First-principles data

1. SrAgTeF (P4/nmm): DFT (LDA) CBM effective mass 0.21 mₑ
2. δ-NH4Br: r2SCAN+D4 volume per atom 10.7 Å³ per atom; vs experiment: volume 10.67 Å³/atom (diffraction)
3. ZnSb6O13 (R3): DFT-r2SCAN net magnetic moment μ 0.00 μB/atom
4. SrH (P-3m1): DFT-PBEsol lowest principal resistivity ρ_min at 300 K (phonon scattering only) 41.83 micro-ohm cm, ρ_max/ρ_min over crystal directions 2.59, resistivity due to phonon scattering at 77 K, calculated with Ziman's formula 9.77 micro-ohm cm, relative temperature coefficient of the electron-phonon resistivity, d(ln ρ)/dT, at 300 K 0.42 % per K, τ_Drude(300 K) 23.9 fs, plasma frequency (PBEsol) 1.97 eV